triclinic KNiBr4 (P-1) by HSE06 -> max. abs. magnetic moment per Ni atom (within atomic spheres) 1.47 μB, max. abs. magnetic moment per Br atom (within atomic spheres) 0.25 μB
tetragonal BaYMn2O5 (P4/mmm) by HSE06 -> max. abs. magnetic moment per Mn atom (within atomic spheres) 3.69 μB; vs observed: BaYMn2O5 (P4/nmm): ordered moment = 2.91 μB (for Mn, powder neutron diffraction)
Cr2O5 (P-1) by HSE06 -> max. abs. magnetic moment per Cr atom (within atomic spheres) 0.79 μB, max. abs. magnetic moment per O atom (within atomic spheres) 0.16 μB
orthorhombic BeGaVO4 (Cmcm) by HSE06 -> max. abs. magnetic moment per V atom (within atomic spheres) 1.51 μB
NaZnFe2(PO4)3 (P212121) by HSE06 -> max. abs. magnetic moment per Fe atom (within atomic spheres) 4.01 μB, max. abs. magnetic moment per O atom (within atomic spheres) 0.12 μB
rhombohedral BiMn2InO6 (R3) by HSE06 -> max. abs. magnetic moment per Mn atom (within atomic spheres) 4.06 μB
Yb2Ti2O5Se2 (C2/m) by HSE06 -> max. abs. magnetic moment per Yb atom (within atomic spheres) 0.98 μB
orthorhombic Ac2MnCrO6 (Cmmm) by HSE06 -> max. abs. magnetic moment per Mn atom (within atomic spheres) 3.26 μB, max. abs. magnetic moment per Cr atom (within atomic spheres) 2.42 μB
monoclinic TlCaTiCl6 (C2/c) by HSE06 -> max. abs. magnetic moment per Ti atom (within atomic spheres) 0.83 μB
PbCo2V2O8 (I41cd) by HSE06 -> max. abs. magnetic moment per Co atom (within atomic spheres) 2.60 μB
βII-lithium manganese orthosilicate by HSE06 -> max. abs. magnetic moment per Mn atom (within atomic spheres) 4.10 μB
AgCdBr4 (P2/m) by HSE06 -> max. abs. magnetic moment per Ag atom (within atomic spheres) 0.32 μB, max. abs. magnetic moment per Br atom (within atomic spheres) 0.26 μB
CsSmMnBr6 (P312) by HSE06 (remark: 4f moments left out) -> max. abs. magnetic moment per Mn atom (within atomic spheres) 4.57 μB
orthorhombic Fr(O2)4 (Immm) by HSE06 -> max. abs. magnetic moment per O atom (within atomic spheres) 0.55 μB
triclinic Pb8Fe3F24 (P-1) by HSE06 -> max. abs. magnetic moment per Fe atom (within atomic spheres) 4.10 μB
tetragonal Ta2NbO6 (P42/mnm) by HSE06 -> max. abs. magnetic moment per Nb atom (within atomic spheres) 0.39 μB
HgZnNiF6 (P-31c) by HSE06 -> max. abs. magnetic moment per Ni atom (within atomic spheres) 1.76 μB
triclinic C12H20CoN2O12 (P-1) by HSE06 -> max. abs. magnetic moment per Co atom (within atomic spheres) 2.65 μB